Calculated properties

| compound | symmetry | case | functional | remark | result | experiment |
|---|---|---|---|---|---|---|
| I4_1/amd LuVO4(100) on top of Pmn2_1 Ag3PS4(100) | - | - | r²SCAN+rVV10 | - | work per unit area to separate the interface into two free surfaces 0.64 J m⁻²; shortest film–substrate distance 2.37 Å; interface dipole 0.19 eV | - |
| barium titanium nitride (BaTiN2) | P4/nmm, no. 129 | - | DFT-r2SCAN | - | energy separation between the two highest valence bands 0.00 eV | - |
| Ag2B2SeS3 | C2 | - | DFT-r2SCAN | - | bulk modulus divided by modulus of rigidity 3.42; speed of longitudinal sound waves 4.96 km/s; transverse wave speed cT 2.28 km/s; Debye velocity 2.57 km/s; Debye temperature 298 K; lower limit of lattice thermal conductivity 0.81 W/(m K) | - |
| hexagonal Mn5Si3 | - | - | DFT-r2SCAN | - | maximum phonon wavenumber 444 cm⁻¹; ⟨ωph⟩ 252 cm⁻¹; first-moment Debye temperature 484 K; max. phononic bandgap width 0 cm⁻¹; zero-point vibrational energy (ZPVE) 47.0 meV per atom; specific heat capacity at constant volume cV (T = 298 K) 0.486 J/(g K) | - |
| Sr3Ce2HfP6 | C2/m | - | DFT-HSE06 | - | calculated smallest direct gap 1.23 eV; calculated fundamental gap including spin–orbit effects 0.77 eV; calculated minimum direct band gap with spin-orbit coupling 1.17 eV | - |
| niobium tungsten ruthenium silicide (NbWRu6Si4) | I4/mmm, no. 139 | - | DFT-r2SCAN | - | frequency of the lowest Γ-point optical mode (negative values denote imaginary frequencies) 44.81 cm⁻¹ | - |
| intermetallic SrAu4ZnAl2 | R-3m, no. 166 | - | DFT-r2SCAN | - | N(EF) with SOC 0.34 per eV per atom | - |
| CaMgO8S2 | P-3m1, no. 164 | - | DFT-r2SCAN | - | formation energy relative to the convex hull 35 meV per atom; cohesive energy per atom 4.92 eV/atom; calculated density 2.87 g/cm^3 | - |
| mercury beryllium telluride (Hg3BeTe4) | I-42m, no. 121 | vacancy on the mercury sublattice (V_Hg), site 2a at 0 0 0 | r²SCAN+rVV10 with HSE06 band edges | - | E(0/-) - E_VBM 0.02 eV; E_CBM - E(0/-) 0.85 eV; E(-/2-) - E_VBM 0.07 eV; E_CBM - E(-/2-) 0.79 eV | - |
| holmium osmium silicide (HoOs2Si2) | I4/mmm, no. 139 | - | DFT-r2SCAN | - | cell volume per atom 16.5 Å³/atom | volume 16.45 Å³/atom (diffraction) |
| cuprous oxide (Cu2O) | Fd-3m, no. 227 | - | r²SCAN + spin-orbit coupling | The undoped crystal's own electrons and holes change the coefficient by 10 μV/K or more up to 10¹⁸ per cm³ at 900 K, and the second set's often at heavier doping and lower temperature too. Those values hang on the gap, and on giving electrons and holes the same relaxation time. r2SCAN usually makes a gap too narrow. HSE06 gives these bands a gap of 2.55 eV | intrinsic electron or hole concentration at 600 K 1.1e+15 per cm³; intrinsic electron or hole concentration at 900 K 1.1e+17 per cm³ | - |
| intermetallic Ag7Au2Cu | Pm, no. 6 | - | HISS | - | cell volume per atom 17.1 Å³/atom | - |